1. AlSbO3 (R-3): HSE06 hybrid DFT calculated band gap 3.86 eV
2. SrPbHfTiO6 (I-4): DFT (PBEsol) calculated band gap 2.51 eV
3. Zn2SnGeN4 (P-42m): HSE06 hybrid DFT calculated band gap 1.82 eV
4. BaSrTi2O6 (Pmm2): evGW0 calculated band gap 4.32 eV; vs lab value: Ba0.5Sr0.5TiO3 (alloy, Pm-3m): optical gap = 3.2 eV (film, spin-coated at 8000 rpm on Si, annealed at 850 C, Tauc plot from reflectance)
5. Cs2TiSiS5 (P-1): HSE06 hybrid DFT calculated band gap 2.17 eV
6. GdWB2 (Pnma): r2SCAN meta-GGA calculated band gap 0.00 eV
7. ZrSiC2 (P3m1): B3LYP calculated band gap 1.98 eV
8. hexagonal close-packed Ag, started as hcp: r2SCAN meta-GGA calculated band gap 0.00 eV; vs lab value: Ag (Fm-3m): band gap = 0 eV (a metal, no gap)
9. 3R-MoTe2: HSE06 hybrid DFT calculated band gap 1.28 eV; vs lab value: MoTe2 (phase not stated): band gap = 1.0 eV (layer-type structure)
10. Al3P2As (I-4m2): PBE0 calculated band gap 2.84 eV
11. ZrSeS (P2_1/m): HSE06 hybrid DFT calculated band gap 1.29 eV; vs lab value: ZrSeS (P-3m1): band gap = 1.46 eV (single crystal, n-type, approximate)
12. LiYTe2 (P-3m1): r²SCAN+rVV10 calculated band gap 1.25 eV
13. InAlSb2 (P-4m2), at 8 GPa: GW (G₀W₀@LDA) calculated band gap 1.12 eV
14. CaGaN (P4/nmm): DFT (PBEsol) calculated band gap 0.00 eV
15. Al4SiS4 (I-4): HSE06 hybrid DFT calculated band gap 2.91 eV
16. Cs4TlBr5 (C2/m): HSE06 hybrid DFT calculated band gap 4.85 eV
17. TiAl3-type TlPd3: DFT (PBEsol) calculated band gap 0.00 eV
18. MgCdCl4, nanosheet, +4% uniaxial strain in its plane, at right angles to a shortest lattice vector, other dimensions held: PBE+SOC calculated band gap 4.22 eV
19. alpha-CdSO4: r²SCAN+rVV10 calculated band gap 4.03 eV
20. LiGe2N3 (Imm2): r²SCAN+rVV10 calculated band gap 2.26 eV; vs lab value: LiGe2N3 (Cmc21): band gap = 3.9 eV (powder, diffuse reflectance)
21. MgZnO2 (P4/mmm), +2.4% biaxial strain in the (110) plane, other dimensions held: GW (G₀W₀@PBE) calculated band gap 2.98 eV; vs lab value: Mg0.5Zn0.5O (alloy): band gap = 4.5 eV (film)
22. CaHfF6 (Fm-3m): DD-RSH-CAM with spin-orbit coupling calculated band gap 14.44 eV
23. KAlMo2O8 (P-3m1): r²SCAN+rVV10 calculated band gap 4.35 eV
24. RbAuF4 (C2/m): DD-r²SCANH with spin-orbit coupling calculated band gap 8.24 eV
25. AgNiF6 (P-1): r²SCAN+U calculated band gap 0.55 eV
26. D019 Ti3Al, at 3 GPa: DFT (PBEsol) calculated band gap 0.00 eV; vs lab value: Ti3Al (P63/mmc) at ambient pressure: band gap = 0 eV (metallic, no gap)
27. CsCl-type CsBr (Pm-3m): DFT-LDA calculated band gap 4.77 eV; vs lab value: band gap = 7.3 eV
28. ThSiTe (P4/nmm): HSE06 hybrid DFT calculated band gap 0.00 eV
29. Cs2InSbCl6 (Fm-3m): HSE06 hybrid DFT calculated band gap 1.38 eV
30. RbO2 (I4/mmm): DFT-LDA calculated band gap 0.00 eV
31. NiAs-type BeSe: HSE06 hybrid DFT calculated band gap 1.07 eV; vs lab value: BeSe (adamantine, F-43m): band gap = 4.3 eV (300 K)
32. As2Te3 (C2/m), nanosheet, 1 layer: HSE06 hybrid DFT calculated band gap 1.01 eV; vs lab value: bulk As2Te3 (C2/m): band gap = 1.0 eV (298 K)